compound & symmetry & case & method & aqueous decomposition free energy ΔG$_{pbx}$ at 1.23 V and pH 7 [eV atom⁻¹] & fraction of atoms, not counting oxygen and hydrogen, that pass into solution or the gas phase at pH 7 and a potential of 1.23 V [%] & V(O-containing solid products)/V(parent) at pH 7, E = 1.23 V \\
\hline
cubic nickel tin boride (Ni$_{6}$Sn$_{2}$B) & Fm$\bar{3}$m & pH: 7 & a Pourbaix diagram (r2SCAN+rVV10, with tabulated energies of ions and oxides) & 3.38 & 56 & 1.3 \\